Calculated properties

- Y3Rh4P4 in Immm, No. 71: DFT (r2SCAN) maximum ρλ over the transport axes 42.7 ×10⁻¹⁶ Ω m²
- TiVW in I4mm: hybrid DFT (HSE06) theoretical energy band gap 0.0 eV
- Ag7Al3 in C2/m, No. 12: DFT (r2SCAN) imaginary dielectric function ε_2 (interband only) at 3 eV 7.5, imaginary dielectric function ε_2 (interband only) at 5 eV 3.9
- La6Co2Pt in P-31m, No. 162: r2SCAN+rVV10 D(E_F) with spin-orbit interaction 0.92 per eV per atom, E_coh with spin-orbit coupling 4.66 eV per atom
- Ti2In2N in R-3m, (10-14) surface, ending in TiIn over N: DFT (r2SCAN) surface formation energy 1.0 J/m2
- Hf4NbC5 in R-3m, No. 166: DFT (r2SCAN) D(E_F) with spin-orbit interaction 0.22 per eV per atom, E_coh with spin-orbit coupling 7.86 eV per atom
- TiCo in Pm-3m, -1% biaxial strain in the (110) plane: rev-vdW-DF2 magnetic moment per atom 0.3 μB per atom
- K6CoSe4 in P6_3mc, No. 186: r2SCAN+rVV10 shifted to the HSE06 gap static refractive index n(0) 1.93, high-frequency relative permittivity 3.73, refractive index at a wavelength of 589 nm 2.04, zero-frequency electronic birefringence Δn(0) 0.011, birefringence Δn at 589 nm 0.018, direct absorption onset at α = 1 μm⁻¹ 2.71 eV
- a-Si46N34C20 (2.993 g/cm3): r2SCAN+rVV10 (remark: a learned potential made the glass) pressure P -5.0 GPa
- LaRhF7 in P21/c: DFT (r2SCAN) stiffness matrix element C44 47.8 GPa, stiffness matrix element C55 33.4 GPa, stiffness matrix element C66 28.4 GPa, stiffness matrix element C15 15.1 GPa, stiffness matrix element C25 -12.8 GPa, stiffness matrix element C35 -0.5 GPa
- AlWO4 in Cmmm, No. 65: r2SCAN+U atomic volume 10 Å3/atom; vs lab value: AlWO4 (C2/m): volume = 9.78 Å³/atom (diffraction)
- Sr2RhSbO6 in P2_1/c, No. 14, point defect Vac(O), at (0.25, 0.72, 0.46), Wyckoff 4e, for the growth condition that minimizes the defect's E_f: r2SCAN with HSE06 band edges (remark: further charges may be stable) defect formation enthalpy with the Fermi energy at midgap 2.01 eV
- Bi6ZnO7(PO4)2 in C2, No. 5: DFT (r2SCAN) stiffness matrix element C11 108 GPa, stiffness matrix element C12 27.2 GPa, stiffness matrix element C13 35.4 GPa, stiffness matrix element C22 119 GPa, stiffness matrix element C23 31.5 GPa, stiffness matrix element C33 105 GPa
- Mn2Co3Ge in P-3m1, No. 164: DFT (r2SCAN) incompressibility 208 GPa
- Co2Si-type Pd2Sn: r2SCAN+D3(BJ)+SOC density of states within about 0.4 eV of the Fermi energy 0.332 states/eV per atom
- MgMn2S4 in I41/amd: DFT (r2SCAN) EFG V_zz (Mg) -0.64 ×10²¹ V/m², η_Q(Mg) 0.33, Mg quadrupolar coupling constant C_Q (absolute value) 3.09 MHz, highest-frequency Mg NQR line 0.908 MHz, EFG V_zz (Mn) 1.35 ×10²¹ V/m², η_Q(Mn) 0.50